Tables give the atomic electron affinity of ruthenium as 101 kJ/mol.

The measured atomic electron affinity of terbium is 13 kJ/mol.